- LiTiO2 (I41/amd): r2SCAN meta-GGA volume 8.6 Å3/atom
- Ba3Tb2P4S16 (Pbcn): AM05 volume 24.9 Å3/atom; vs lab value: volume 24.74 Å³/atom (293 K, diffraction)
- Ta₂O₅ (C2/m): HSE06 hybrid DFT volume 13.8 Å3/atom; vs lab value: Ta2O5 (Pmmm): volume 12.73 Å³/atom (diffraction)
- HfRhAu₂ (P4/mmm): DFT (PBEsol) volume 16.6 Å3/atom